BaIr12B6 in R-3m / DFT (r2SCAN) / bulk modulus: 275 GPa
cubic Mg2Pt6B in Fm-3m / DFT (r2SCAN) / bulk modulus: 204 GPa
tetragonal BaTa2Nb2O6 in P4/mmm / DFT (r2SCAN) / bulk modulus: 217 GPa
pseudowollastonite-type strontium metasilicate / DFT (r2SCAN) / bulk modulus: 80 GPa; vs experiment: SrSiO3 (Pm-3m): bulk modulus = 211 GPa (diamond-anvil cell P-V data)
cubic Nb4Co2N in Fd-3m / DFT (r2SCAN) / bulk modulus: 231 GPa
magnesium aluminium oxide spinel in Fd-3m / DFT (r2SCAN) / bulk modulus: 201 GPa; vs experiment: bulk modulus = 196 GPa (spinel, from measured single-crystal elastic constants)
orthorhombic BaLu2Se4 in Pnma / r2SCAN+rVV10 / bulk modulus: 60 GPa
La5NiRe3O16 in P-1 / r2SCAN+U / bulk modulus: 154 GPa